Computed values

| Formula | Space group | Case | experiment | Functional | Calculated VBM–CBM gap [eV] |
|---|---|---|---|---|---|
| InGa7B8F32 | I-42m | - | - | HSE06 | 5.48 |
| GaTa | Cmcm | - | - | r2SCAN | 0.00 |
| 1T-cobalt ditelluride | - | - | CoTe2 (Pnnm): band gap = 0 eV (a metal, no gap) | r²SCAN+rVV10 | 0.00 |
| C16H13Cl2FN2OS | P-1 | - | - | HSE06 | 3.29 |
| MnCoSr2O6 | I4/mmm | - | - | HSE06 | 0.00 |
| CoSc2Si | Amm2 | - | - | r2SCAN | 0.00 |
| (100) Ga5P4Sb surface | I-4 | 4.4 Å thick | - | r2SCAN | 0.00 |
| Cu5PdNi2 | I4/mmm | - | - | PBEsol | 0.00 |